First-principles data

r2SCAN+U gives monoclinic NpCa2K2O6 in C2/m a volume of 17.2 Å^3/atom.
SevenNet-0 (machine-learned potential) gives tetragonal Cd2SnS2Se in I4mm (-0.75% biaxial strain in the (110) plane) (remark: doubtful: it relaxed to a cell whose proportions differ from the given one's by over 8%) a volume of 23.9 Å^3/atom.
r2SCAN+rVV10 predicts that monoclinic RuTl2Br6 in C2/m has a volume of 29.1 Å^3/atom.
r2SCAN+rVV10 predicts that Ba2CdSe3 in Pnma has a volume of 31.0 Å^3/atom. In the lab, it shows a volume of 30.79 Å³/atom (diffraction).